Experimental results

composition & method & unit cell volume [Å³] \\
\hline
C17H15N2S (P-1, 70 atoms per cell, 293 K, diffraction) & experiment & 724.3 \\
EuCl2 (Pnma, Z = 4, X-ray diffraction) & experiment & 301.8 \\
K2TiF6 (cubic, Fm-3m, Z = 4, high-temperature phase, forms at 300-350 C) & experiment & 575.9 \\
ZrAl2 (P63/mmc, 12 atoms per cell, 295 K, powder X-ray diffraction) & experiment & 211.6 \\
C11H8N2 (P-1, Z = 2, 296 K, diffraction) & experiment & 454.8 \\
LaAlO3 (trigonal perovskite, R-3c, hexagonal axes, Z = 6, single crystal) & experiment & 326.8 \\
AgFeS2 (chalcopyrite, I-42d, 16 atoms per cell, 298 K) & experiment & 330 \\
Ba3Sc2O5Fe2As2 (32522 type, I4/mmm, Z = 2) & experiment & 484.4 \\